First-principles data

Within r2SCAN, FeRuIr6 (P4/mmm) is found to have a Fermi-level density of states g(EF) in the presence of SOC of 0.73 per eV per atom and a spin-orbit-corrected cohesive energy E_coh of 6.22 eV atom⁻¹. Within r2SCAN, CaPt3Cu2 (P6/mmm) (remark: metallic, and in good metals electrons carry most of the heat) is found to have a K/G of 2.30, a longitudinal wave velocity of 4.48 km/s, a S-wave velocity VS of 2.35 km/s, a mean sound velocity vm of 2.63 km/s, a Debye temperature θD of 305 K and a theoretical minimum κL of 0.78 W m-1 K-1. Within r2SCAN shifted to the HSE06 gap, Cs3Mn2H9 (P63/mmc, #194) is found to have a calculated absorption onset energy minus bandgap of 0.15 eV, a direct optical absorption onset E_onset at 10 μm⁻¹ of 2.79 eV, a 589 nm absorption coefficient due to k-conserving transitions of 0.00 per μm and a theoretical maximum power conversion efficiency of a 0.5 μm thick solar cell from direct absorption of 11.4 %. Within r2SCAN, LiNi6Ga5O16 (C2) is found to have a bulk modulus K of 187 GPa. Within r2SCAN, KCuSe (Cmcm, #63) is found to have a r2SCAN gap without SOC of 1.69 eV. ThZnAsN (R-3m) was studied in r2SCAN shifted to the HSE06 gap, where its calculated absorption onset energy minus bandgap equals 0.52 eV, its direct optical absorption onset E_onset at 10 μm⁻¹ equals 2.70 eV, its 589 nm absorption coefficient due to k-conserving transitions equals 2.6 per μm and its theoretical maximum power conversion efficiency of a 0.5 μm thick solar cell from direct absorption equals 17.9 %. Within WC, CdSe (R3m) is found to have an average volume per atom of 28.4 Å³ per atom. Experimentally, CdSe (P63mc) has a volume of 28.05 Å³/atom (diffraction). Within r2SCAN+rVV10, TlAgMgSe2 (Cmme, #67) is found to have an energy above the convex hull of 88 meV atom⁻¹, a cohesive energy of 3.23 eV atom⁻¹, a crystallographic density Dx of 6.25 g/cm³ and a SOC-corrected formation energy of -0.649 eV atom⁻¹. Within r2SCAN+rVV10, C5H5AlBr3N (P21/c) is found to have an energy separation between the two highest valence bands of 0.00 eV. Within phonons at Γ and the response to a field (r2SCAN+rVV10), Ge4Te3S (R-3m, #166) (temperature: 600, bands: hse06, carriers: holes, doping: 19) is found to have a relative permittivity εr (static, AMSET input) of 29.0 and an effective polar optical phonon energy of 22 meV. Within r2SCAN, HfZrV2As2 (I4mm, #107) is found to have a principal EFG component Vzz at the Hf site of -15.1 ×10²¹ V/m², an asymmetry parameter of the electric field gradient at Hf of 0.00, an absolute value of eQV_zz/h at the hafnium nucleus of 1229 MHz, a Hf NQR frequency ν_NQR (highest line) of 263 MHz, a principal EFG component Vzz at the Zr site of -5.74 ×10²¹ V/m² and an asymmetry parameter of the electric field gradient at Zr of 0.00. La5AuSn2 (Pbam, #55) was studied in r2SCAN, where its Bader partial charge averaged over La sites equals 1.21 e, its Bader partial charge averaged over Au sites equals -2.15 e and its Bader partial charge averaged over Sn sites equals -1.95 e. A hydrogen interstitial (H_i) in Cu2In2TeS3 (C2, #5) was studied in r2SCAN with HSE06 band edges (remark: further charges may be stable), where its E_ZPL (hole capture, initial charge -1) equals 0.83 eV, its structural relaxation energy after a defect of charge -1 captures a hole equals 0.15 eV and its luminescence peak if a centre of charge -1 captures a hole radiatively equals 0.68 eV. Within HSE06, Bi2Ge3O9 (P63/m, #176) is found to have a clamped-ion dielectric permittivity ε(∞) of 3.57, an index of refraction of 1.89, a birefringence of 0.037, a reflectance R (hν < Eg) of 0.095 and an electronic polarizability of 23.1 Å³ per formula unit. Within r2SCAN, Ba2Ni3Ga5 (Ibam, #72) is found to have a spectral extent of optical hyperbolicity of 0.00 eV and a mean interband ε″ (800–2500 nm) of 38. Pt3B (Imm2, #44) was studied in r2SCAN, where its first-neighbor distance r(Pt–B) equals 2.16 angstrom.